Experiment gives Na2Te (Fm-3m) a volume of 32.60 Å³/atom (diffraction). With PET-OMAD-S (machine-learned potential), we obtain for sodium telluride [Fm-3m] a cell volume per atom of 32 Å³/atom.
Experiment gives ZnCl2 (α, I-42d) a refractive index of 1.687 (at 589 nm, lower of two principal indices). With r²SCAN, of the electrons alone, at long wavelengths, we obtain for zinc chloride [Pna2_1] a Δn of 0.022 and a refractive index of 1.727.